DFT results

Crystal	Space group	Case	Theory	Remark	Result	experiment
BaYCuSeS₂	Cmcm, No. 63	-	HSE06 + SOC	-	intrinsic a-axis thermopower at 900 K -427 μV K⁻¹; undoped thermopower at 900 K with ∇T along b -773 μV K⁻¹	-
GaₓIn₁₋ₓSb (x = 0.378)	F-43m, No. 216	chemically disordered alloy	HSE06	-	theoretical band gap including spin-orbit coupling 0.23 eV; theoretical band-gap bowing 0.43 eV	-
α-gallium telluride	-	300 K	r2SCAN+rVV10	-	median vg of heat-carrying phonons along the direction of lowest κ 0.72 km s⁻¹; median relaxation time τ of the heat carriers in the most thermally resistive direction 57 ps	-
Ba₂RhBi₆	P-3m1, No. 164	-	r2SCAN+rVV10	-	number of 5p electrons per barium atom in filled states 6.0; barycentre of the filled part of the Ba 5p band referenced to the Fermi energy -14.24 eV; number of 4d electrons per rhodium atom in filled states 8.5; barycentre of the filled part of the Rh 4d band referenced to the Fermi energy -2.59 eV; number of 6s electrons per bismuth atom in filled states 1.9; barycentre of the filled part of the Bi 6s band referenced to the Fermi energy -10.95 eV	-
La₆AsTe₅	C2/m, No. 12	-	r2SCAN+rVV10	metallic, and in good metals electrons carry most of the heat	bulk modulus divided by modulus of rigidity 2.07; longitudinal sound velocity vL 3.93 km s⁻¹; S-wave velocity VS 2.13 km s⁻¹; mean sound speed 2.38 km s⁻¹; ΘD 221 K; κ_min 0.44 W m⁻¹ K⁻¹	-
KMgF₃(100) [Pm-3m] covered by RuS₂(100) [Pa-3]	-	-	r2SCAN+rVV10 with HSE06 band edges	-	hole barrier from RuS₂ into KMgF₃ 3.04 eV; electron barrier from KMgF₃ into RuS₂ -5.00 eV	-
Ag₃Cd₄	Immm, No. 71	-	r2SCAN	-	number of 4d electrons per silver atom in filled states 9.9; barycentre of the filled part of the Ag 4d band referenced to the Fermi energy -5.22 eV; number of 4d electrons per cadmium atom in filled states 10; barycentre of the filled part of the Cd 4d band referenced to the Fermi energy -9.51 eV	-
AgAlSi2As4	I-4	-	HSE06	-	magnetic moment per atom 0.00 Bohr magnetons per atom	-
Ba₃As₄	Fdd2, No. 43	-	r2SCAN+rVV10 and r2SCAN	-	position of the strongest infrared absorption band 112 cm⁻¹; integrated intensity of the strongest infrared absorption band 215 km/mol; total intensity of the IR-active modes 1166 km/mol; highest infrared-active longitudinal optical mode frequency 235 cm⁻¹	-
Mg₂GaSbN₄	Pmn2₁, No. 31	-	r2SCAN	-	mass-specific isochoric heat capacity at 298 K 0.479 kJ/(kg K)	-
Ta₃Au	Pm-3n, No. 223	fixed Hf₃Au cell	PBEsol	-	N(E) within ~0.2 eV of EF 1.541 states/eV per atom	-
C10H18N2O6Zn2	P21/c	-	HSE06	-	theoretical monolayer band gap 5.20 eV	-
gadolinium disulfide	P2₁/c, No. 14	-	r2SCAN	-	number of 5d electrons per gadolinium atom in filled states 1.8; number of 4f electrons per gadolinium atom in filled states 7.1; normalized first moment of the occupied Gd 4f projected density of states about the VBM -5.08 eV; number of 3p electrons per sulfur atom in filled states 4.5; normalized first moment of the occupied S 3p projected density of states about the VBM -3.08 eV	-
brannerite-type zinc metavanadate	-	-	HSE06	-	theoretical energy band gap 3.82 eV	band gap 2.09 eV (powder, diffuse reflectance)
RuPd₃P₅	P2₁/c, No. 14	-	r2SCAN+rVV10	-	density ρ 6.78 g/cm³; decomposition energy (negative if stable) 143 meV per atom; cohesion energy 4.62 eV per atom; DOS at EF 0.28 per eV per atom	-
Ba5Sr2Ca4	C2/m	-	r2SCAN	-	number of 5p electrons per barium atom in filled states 6.0; barycentre of the filled part of the Ba 5p band referenced to the Fermi energy -14.69 eV	-